Compound	Space group	System	experimental value	Theory	Remark	Result
Zr2SeBr5	Amm2	-	-	rev-vdW-DF2	-	net spin moment 0.0 μ_B/atom
CoOF	Pnma	-	-	r2SCAN+U	-	ρ_calc 4.58 g/cm^3
GaAlO₃	Cm	-	-	PBE+D2	doubtful	hole effective mass (harmonic mean over directions) 3.586 m₀
tapiolite-(Mn) (MnTa₂O₆)	-	-	-	r2SCAN+U	-	largest site-resolved magnetic moment 4.20 μ_B; spontaneous magnetization 0.00 T; energy advantage of parallel spin alignment over the best alternative arrangement -4.6 meV per magnetic atom
BaZnMnN₂	P4/nmm	-	-	r2SCAN meta-GGA	-	largest site-resolved magnetic moment 3.29 μ_B; spontaneous magnetization 0.00 T; energy advantage of parallel spin alignment over the best alternative arrangement -795 meV per magnetic atom
NaBeAs	P6₃/mmc	-	-	r2SCAN+rVV10	-	net spin moment 0.0 μ_B/atom
CrCl₂	Pnnm	-	-	r2SCAN+rVV10	-	E_AFM − E_FM at the same geometry -15.5 meV per magnetic atom; change in the magnetic energy difference (antiparallel minus parallel) per 1% volume increase 0.96 meV per magnetic atom; relative volume excess of the ferromagnetic state over the antiparallel spin state 0.92 %; ratio of local moment magnitudes in the ferromagnetic state to those in the antiferromagnetic state 1.01; absolute change in E_AFM − E_FM at ΔV/V = +1% 0.96 meV per magnetic atom; magnitude of ΔV/V needed to equalise the energies of the two magnetic phases 12.4 %
K₂Cu₂TiSe₄	P4₂/mcm	-	-	r2SCAN meta-GGA	-	ρ_calc 4.28 g/cm^3; formation energy ΔE_cp relative to the most competing phases -60 meV per atom; cohesive energy per atom 3.81 eV per atom
NbMoRu₂	P4/mmm	vanadium replacing niobium, 1 in 8	-	DFT (PBE)	doubtful: it includes the strain energy of another functional's geometry	substitution energy E_sub 0.0 eV
SrPtP	P63/mmc	-	-	r2SCAN meta-GGA	-	net spin moment 0.0 μ_B/atom
TaVW₂	P4/mmm	-	-	DFT (PBEsol)	-	ρ_0λ averaged over transport directions 6.074 10⁻¹⁶ Ω m²; resistivity–mean free path product in the basal plane 6.175 10⁻¹⁶ Ω m²; product of resistivity and electron mean free path along the c direction 5.882 10⁻¹⁶ Ω m²; Poisson's ratio (Voigt–Reuss–Hill average) 0.356; polycrystalline longitudinal elastic wave velocity v_l 4.798 km s⁻¹; shear sound speed (polycrystalline) 2.269 km s⁻¹
Nb₂O₅	C2	-	Nb2O5 (orthorhombic, Pbam): band gap = 3.5 eV	HSE06 hybrid DFT	-	computed E_g (direct) 3.09 eV
TiW₂	P3̄m1	-	-	r2SCAN meta-GGA	-	K_0 239 GPa
InGaAlP3	P3m1	-	-	GFN1-xTB (tight binding)	-	volume 23 Å3/atom
tetragonal YOF	-	-	YOF (R-3m): formation enthalpy = -1235 kJ/mol (powder, 298 K, oxide melt drop solution calorimetry)	optB86b-vdW	-	enthalpy of formation -4.1 eV per atom
rock salt LiBr	-	-	bulk modulus = 23.8 GPa	DFT (PBEsol)	-	K_0 29 GPa
NiSO	-	freestanding sheet, two layers, turned 180°, O over Ni	-	DFT-LDA	doubtful	workfunction 5.5 eV
Cu₂AlBS₄	I4̄	-	-	r2SCAN meta-GGA	-	ρ_calc 3.77 g/cm^3; cohesive energy per atom 4.37 eV per atom
K2PtCl4	P4/mmm	-	formation enthalpy = -1068 kJ/mol (298 K)	r2SCAN meta-GGA	-	enthalpy of formation -1.6 eV per atom
ScRh3B	Pm-3m	-	-	r2SCAN meta-GGA	-	300 K resistivity of 8-nm-wide square nanowires calculated with the r²SCAN functional 45.0 μΩ cm
TaVO₄	Cmmm	-	-	r2SCAN meta-GGA	-	enthalpy of formation -2.9 eV per atom
SbAsBr₆	P31c	-	-	r2SCAN+D3	-	volume 35 Å3/atom
Au₂Ga₂Sn	I4/mmm	-	-	r2SCAN meta-GGA	-	solar-weighted absorptance of a planar surface 23 %; −Re(ε)/Im(ε) at a wavelength of 633 nm 1.02; spectral reflectance at 633 nm 78 %; visible light transmission (VLT) at 10 nm film thickness 17 %; absolute reflectance anisotropy between polarizations at 633 nm 8 points; intermediate principal plasma energy normalized to the largest 1
AcBiTe	I4/mmm	-	-	optB86b-vdW	-	net spin moment 0.0 μ_B/atom